Calculated properties

According to PBE, diamond-cubic Ge in Fd-3m has a volume of 23.8 Å³ per atom. Experiment gives Ge (Fd-3m) a volume of 22.64 Å³/atom (298 K, diffraction).

At the r2SCAN level, AuGeTe2 in R-3m shows a volume of 24.7 Å³ per atom.

At the r2SCAN+rVV10 level, GaSn3F9 in R-3 shows a volume of 16.1 Å³ per atom.

According to SevenNet-l3i5+D3(BJ) (machine-learned potential), ZnSiN2 in R3m ((0001) in-plane biaxial strain of -4.5%) has a volume of 9.8 Å³ per atom.